Calculated properties

When NaCl-type LiI is calculated with PBE+D3(BJ), the Hill-averaged Poisson ratio is 0.223, the speed of sound (longitudinal, polycrystalline) is 3.293 km s⁻¹, the isotropic aggregate VS is 1.967 km s⁻¹ and the Debye temperature from elastic constants is 221.0 K. In the lab, it shows a Poisson's ratio of 0.261 (rock salt, single crystal, 295 K, Hill average of single-crystal constants, ultrasonic pulse), a longitudinal speed of sound of 2.844 km/s (NaCl structure, polycrystal, derived from elastic constants and density, VRH average), a transverse speed of sound of 1.609 km/s (NaCl structure, polycrystal, derived from elastic constants and density, VRH average) and a Debye temperature of 179.8 K (rock salt, single crystal, 295 K, from elastic constants, from Hill average velocities, ultrasonic pulse). We ran r2SCAN+rVV10 on thallium platinum sulfide (Tl2Pt3S4) in P42/m and found that its volume per atom is 22 Å³ per atom. When potassium platinum iodide (K2PtI6) in P4/mnc is calculated with PBE, the net spin moment is 0.0 μ_B/atom. We ran PBE on titanium oxide (Ti3O) in P-31c and found that its net spin moment is 0.0 μ_B/atom. We ran SevenNet-0+D3(BJ) (machine-learned potential) on a 2D sheet of indium telluride (InTe) in P-6m2 (2-layer) and found that its cleavage energy is 0.3 J/m². When a (010) slab of mercury zinc telluride (HgZn5Te6) in Cm (6.5 Å slab) is calculated with PBEsol, the E_vac − E_CBM is 3.7 eV. We ran PBE on Sn2GeSi3N8 in Pm and found that its lowest optical phonon frequency at Γ (imaginary shown as negative) is 86.49 cm⁻¹. We ran HSE06 on palladium phosphide (PdP2) in C2/c and found that its calculated Eg is 1.0 eV. Experimentally, it has a band gap of 0.65 eV. When ordered Mg0.25Hg0.75 in Pm-3m is calculated with isotropic Eliashberg theory in PBEsol, the superconducting critical temperature Tc from the isotropic Eliashberg equations is 2.3 K. We ran r2SCAN+rVV10 on mixed-valence perovskite CsAuCl3 and found that its net spin moment is 0.0 μ_B/atom. We ran GFN1-xTB (tight binding) on SbAl3As4 in P-43m and found that its lowest optical phonon frequency at Γ (imaginary shown as negative) is -29.81 cm⁻¹. We ran PBE on cesium iron fluoride (CsFeF4) in P4/mmm and found that its net spin moment is 0.0 μ_B/atom. When zincblende ZnS (-0.75% uniaxial deformation along [111]) is calculated with PBE+D3, the volume per atom is 20 Å³ per atom. As measured, unstrained ZnS (F-43m) has a volume of 19.84 Å³/atom (diffraction). We ran r2SCAN+rVV10 on Ho5O5Br3Cl2 in P4/n and found that its incompressibility is 37 GPa. When lithium barium bismuth telluride (Li3Ba2BiTe3) in Pmm2 is calculated with r2SCAN+rVV10, for the best-conducting or the mean polarisation, the lowest plasmon energy (best-conducting or mean polarization) is 1.99 eV. When a (110) slab of lithium palladium antimonide (Li2PdSb) in Fm-3m is calculated with r2SCAN, the E_surf is 0.6 J/m². When calcium lanthanum antimonide (CaLa3Sb2) in I4mm is calculated with r2SCAN, the calculated Eg is 0.0 eV. When NbW2CN2 in P-6m2 is calculated with PET-OMat-S (machine-learned potential), the lowest optical phonon frequency at Γ (imaginary shown as negative) is 138.4 cm⁻¹. When Hg2Ge2O5 in C2 is calculated with HSE06, the calculated Eg is 4.0 eV. When copper phosphide (Cu8P) in I4/mmm is calculated with a learned potential, Reuss's bound at 300 K, on a structure that the potential relaxed and DFT didn't, the bulk modulus in the Reuss approximation at room temperature computed with a machine-learned force field is 135.1 GPa. We ran PBE on Bi8Te5S7 in R3m and found that its formation energy is -0.3 eV per atom. We ran r2SCAN on indium gallium aluminum antimonide (InGaAlSb3) in P3m1 (remark: doubtful: so small a gap may close between the k-points) and found that its calculated Eg is 0.0 eV. We ran PET-MAD-S 1.6+D3(BJ) (machine-learned potential) on sodium indium selenide (NaInSe2) in R-3m ((0001) biaxial strain, ε = +2.4%) and found that its volume per atom is 24 Å³ per atom. When unstrained NaInSe2 (R-3m) is measured, the volume is 23.79 Å³/atom (diffraction). When RhNiAl2 intermetallic in P4/mmm is calculated with PBE, the C13 is 148.9 GPa, the C33 is 227.3 GPa, the C44 is 112.2 GPa, the Hill-averaged Poisson ratio is 0.308, the speed of sound (longitudinal, polycrystalline) is 6.328 km s⁻¹ and the isotropic aggregate VS is 3.333 km s⁻¹. When zirconium germanide (ZrGe2) in Cmcm is calculated with r2SCAN, the volume per atom is 18 Å³ per atom. As measured, it has a volume of 17.78 Å³/atom (diffraction). We ran HSE06 on double perovskite Sr2YRuO6 and found that its calculated Eg is 2.4 eV. We ran PBE+D3(BJ) on a 2D sheet of vanadium sulfide (VS2) in P-3m1 (2-layer) and found that its cleavage energy is 0.6 J/m². We ran r2SCAN+rVV10 on potassium gallium tin selenide (KGaSn2Se6) in P1 and found that its volume per atom is 30 Å³ per atom. When chalcopyrite AgAlTe2 is calculated with PBE, the volume per atom is 31 Å³ per atom. Measurements on AgAlTe2 (I-42d) find a volume of 29.31 Å³/atom (diffraction). We ran r2SCAN on ZrNiBe2 intermetallic in Cmcm and found that its volume per atom is 12 Å³ per atom. When rutile ZnF2 in P42/mnm ((001) biaxial strain, ε = +2%) is calculated with PBEsol+D3, the volume per atom is 12 Å³ per atom. When unstrained ZnF2 (P42/mnm) is measured, the volume is 11.56 Å³/atom (293 K, diffraction). We ran PBEsol on BaZnCO3F2 in P63/m (+3% biaxial strain in the (10-10) plane, other dimensions held) and found that its hole effective mass mh* harmonically averaged over directions is 4.817 m_e, its strain-induced change in total energy is 7.903 meV/atom and its direction-averaged in-plane stress σip (positive for tension) is 3.605 GPa.